Simulation summary

Formula, Symmetry, System, Method, Remark, Result, experiment
Na2SbF6, "P4_2/mnm, #136", -, DFT-HSE06, -, theoretical band gap 1.40 eV, -
PdLaSbO6, "P312, #149", valence-band holes, HSE06+SOC, -, max. power factor/τ (T = 300 K) 15 ×10¹⁰ W/(m K² s); max. power factor/τ (T = 600 K) 24 ×10¹⁰ W/(m K² s); max. power factor/τ (T = 900 K) 27 ×10¹⁰ W/(m K² s), -
Sr2Ag4Zn3Ga, P-4m2, -, DFT-r2SCAN, -, reflectance (λ = 450 nm) 77 %; reflectance (λ = 550 nm) 79 %; reflectance (λ = 633 nm) 80 %; reflectance (λ = 650 nm) 80 %, -
RuNiLaBaO6, "I-4, #82", -, DFT-HSE06, -, theoretical band gap 2.58 eV, -
MgGa2Al intermetallic, "Pnma, #62", -, DFT-r2SCAN, -, modulus of the aluminum nuclear quadrupole coupling e²Qq/h 4.86 MHz; maximum aluminum nuclear quadrupole resonance (NQR) frequency 1.29 MHz, -
Fe2CoPd3Ni2 intermetallic, "R3m, #160", 1.5 GPa, DFT-PBEsol, -, density of states within about 0.2 eV of the Fermi energy 0.998 states/eV per atom; spin polarisation near the Fermi level -59.02 %; largest single-site spin moment (m_max) 2.814 μB, -
scandium molybdenum oxide (Sc6MoO12), "R-3, #148", -, DFT-HSE06, -, theoretical band gap 3.80 eV, -
Mg2NiAg, P4/mmm, -, DFT-r2SCAN, -, total magnetic moment per atom 0.06 μB/atom, -
barium yttrium silver sulfide (BaYAgS3), "P2_1/m, #11", -, r2SCAN+rVV10, -, Pugh's ratio B/G 1.83; longitudinal sound velocity vL 4.41 km s⁻¹; S-wave velocity VS 2.48 km s⁻¹; mean sound speed 2.76 km s⁻¹; Debye temp. 282 K; minimal lattice thermal conductivity (k_min) 0.61 W/m·K, -
Na2ZnU2(C2O4)6·4H2O, "P-1, #2", -, r2SCAN+U, -, electric field gradient (EFG) Vzz at sodium nuclei 1.08 ×10²¹ V/m²; asymmetry parameter η of the Na EFG tensor 0.70; modulus of the sodium nuclear quadrupole coupling e²Qq/h 2.71 MHz; maximum sodium nuclear quadrupole resonance (NQR) frequency 1.46 MHz; electric field gradient (EFG) Vzz at zinc nuclei 2.40 ×10²¹ V/m²; asymmetry parameter η of the Zn EFG tensor 0.65, -
C10H8ClMnN3O2 (100) surface, "P-1, #2", 2 H termination above H, r2SCAN+rVV10, -, average surface stress (fxx + fyy)/2 (positive in tension) 0.0 N/m, -
strontianite (SrCO3), -, -, DFT-r2SCAN, -, Pugh's ratio B/G 1.97; longitudinal sound velocity vL 5.37 km s⁻¹; S-wave velocity VS 2.95 km s⁻¹; mean sound speed 3.29 km s⁻¹; Debye temp. 418 K; minimal lattice thermal conductivity (k_min) 1.1 W/m·K, "longitudinal speed of sound = 5.3 km/s (isotropic average from Brillouin elastic constants), transverse speed of sound = 2.8 km/s (isotropic average from Brillouin elastic constants)"
TiLiNO, "Pmmn, #59", -, DFT-PBEsol, without LO-TO splitting, maximum zone-center phonon frequency (no LO-TO splitting) 638 cm-1, -
La2Te2S, "Cmc2_1, #36", -, r2SCAN+rVV10, -, VBM-referenced center of mass of the occupied Te 5p partial DOS -1.48 eV; n(S 3p) per atom summed over filled states 4.7; VBM-referenced center of mass of the occupied S 3p partial DOS -2.26 eV, -
non-crystalline SnO2, -, O interstitial, DFT-HSE06, this method failed its lab check; a learned potential made the glass; often metastable, SD of the (0/-1) level above EV over sites 0.31 eV, -
magnesium aluminum sulfide (MgAl2S4), "Pnma, #62", -, DFT-r2SCAN, -, specific heat capacity at constant volume cV (T = 298 K) 0.725 J/(g K), -
non-crystalline Hf2Si2N2O5, -, substitutional Mo on the Hf site, DFT-HSE06, this method missed its lab check in oxides; a learned potential made the glass, "standard deviation over sites of the vertical charge transition level above the VBM, charge +2 to +1 0.39 eV; standard deviation over sites of the vertical charge transition level above the VBM, charge +1 to 0 0.43 eV; standard deviation over sites of the vertical charge transition level above the VBM, charge 0 to +1 0.41 eV; standard deviation over sites of the vertical charge transition level above the VBM, charge 0 to -1 0.16 eV; standard deviation over sites of the vertical charge transition level above the VBM, charge -1 to 0 0.48 eV", -
Ag3CeI2Br6, "C2/m, #12", -, r2SCAN+rVV10, -, total DOS at the Fermi energy calculated with SOC 0.62 per eV per atom, -
zinc cobalt sulfide (ZnCoS2), "P-4m2, #115", temperature: 300, Boltzmann equation in r2SCAN+rVV10, without scattering by spins, "r²SCAN+rVV10 κl,avg at room temperature 43.6 W/m·K; smallest principal value of the lattice thermal conductivity tensor at room temperature from the Boltzmann transport equation with r²SCAN 40.22 W/m·K; lattice thermal conductivity anisotropy ratio κ_max/κ_min at room temperature (BTE, r2SCAN) 1.12", -
Ca2(C2O4)Cl2·2H2O, C2/m, "F on O's site, site 4h at 0 0.19 0.5, in equilibrium with the phases into which the crystal would decompose", r2SCAN with HSE06 band edges, -, energy of formation for net charge +1 with the electron chemical potential at the VBM -0.44 eV; energy of formation for net charge -1 with the electron chemical potential at the VBM 5.83 eV, -
Hg3AsS4Cl, "P6_3mc, #186", -, DFT-r2SCAN, -, ε∞ 6.55; ionic part of the relative permittivity 10.2; refraction index 2.56; birefringence 0.562; optical reflectivity at photon energies below Eg 0.192; optical polarizability 35.1 Å³ per formula unit, -
"Fm-3m BaF2(111) on Cmcm La3TaO7(110), fit 2", -, -, r2SCAN+rVV10, -, work of separation per unit area 0.642 J/m2; minimum interfacial distance 2.44 Å; interfacial dipole shift -0.541 eV, -
cubic In2ZnS4, -, "substitutional F on the S site, under the most favorable growth conditions for the defect", r2SCAN with HSE06 band edges, -, energy of formation for net charge +1 with the electron chemical potential at the VBM -1.26 eV; energy of formation for net charge 0 with the electron chemical potential at the VBM 1.09 eV, -
Cs2SrCdBi2 intermetallic, "P-4m2, #115", -, DFT-r2SCAN, -, min. optical phonon freq. at Γ (imag. as negative) 37.40 cm-1, -
Au2Sn3Pb intermetallic, "Pn-3m, #224", -, DFT (LDA), -, min. optical phonon freq. at Γ (imag. as negative) 36.73 cm-1, -
barium phosphide (BaP8), "P-1, #2", "(100) surface plane, P termination above P, from the bulk band edges", DFT-HSE06, -, surface electron affinity 3.45 eV, -
NbCoRh intermetallic, "Cmcm, #63", -, DFT-r2SCAN, -, heat of formation -0.24 eV per atom, -
lanthanum zirconium nickel phosphide (LaZrNi2P2), "P-3m1, #164", -, DFT-r2SCAN, -, D(EF) 0.65 per eV per atom, -
TmNiSb, F-43m, -, DFT-r2SCAN, -, shortest Ni–Sb bond length 2.71 Å; shortest Tm–Ni bond length 2.71 Å, -
C4H12Cl3CuN2, "C2/c, #15", -, r2SCAN+rVV10, -, n(N 2p) per atom summed over filled states 3.0; VBM-referenced center of mass of the occupied N 2p partial DOS -8.97 eV; n(H 1s) per atom summed over filled states 0.5; VBM-referenced center of mass of the occupied H 1s partial DOS -7.26 eV; n(Cu 3d) per atom summed over filled states 9.8; VBM-referenced center of mass of the occupied Cu 3d partial DOS -0.75 eV, -
"Ibam Ba2ZnAs2(010) on Pm-3m Ca3PN(100), fit 2", -, -, r2SCAN+rVV10, -, work of separation per unit area 0.769 J/m2; minimum interfacial distance 2.58 Å; interfacial dipole shift -0.338 eV, -
GeBiSbSe4, -, nanosheet, optB88-vdW, doubtful, hole effective mass mh* harmonically averaged over directions 0.513 m_e, -